Measured properties

composition, source, unit cell volume [Å³]
"BaZn2Si2O7 (Cmc21, 48 atoms per cell, diffraction)", experimental, 669
"SrZnO2 (Pnma, Z = 4, diffraction)", experimental, 222
"Ge3Sb2O9 (P63/m, 28 atoms per cell, diffraction)", experimental, 415
"CuScO2 (delafossite, R-3m, hexagonal axes, Z = 3)", experimental, 154
"CaO (Fm-3m, 8 atoms per cell, powder, X-ray diffraction)", experimental, 111
"AlPO4 (Iba2, 192 atoms per cell, 100 K, diffraction)", experimental, 3390
"FeH9C2SN3ClO3 (P-1, Z = 2, 153 K, diffraction)", experimental, 448
"Fe4N (γ', Pm-3m, Z = 1, N-poor limit, 5.29 mass% N)", experimental, 54